Computed values

- LiF (space group Fm-3m): BLYP volume 8.8 Å³/atom [experimental value: volume 8.17 Å³/atom (diffraction)]
- cubic antiperovskite K$_3$IO: PET-OMat-S (machine-learned potential) volume 31.1 Å³/atom [experimental value: volume 29.49 Å³/atom (diffraction)]
- Ti$_2$AgZn (space group I4/mmm): r²SCAN volume 16.3 Å³/atom
- ordered Hf$_2$Ta$_{0.5}$Nb$_{1.5}$O$_9$ (space group P1): r²SCAN+rVV10 volume 10.2 Å³/atom
- Li$_5$PSe (space group P4/mmm): r²SCAN volume 15.2 Å³/atom
- SrRuRhZn$_3$ (space group P6/mmm): r²SCAN volume 17.7 Å³/atom
- zinc-blende aluminum monophosphide, at a pressure of 6 GPa: optB86b-vdW volume 19.4 Å³/atom
- (H$_3$O)$_2$Sr(SO$_4$)$_2$ (space group R$\bar{3}$): r²SCAN+rVV10 volume 9.6 Å³/atom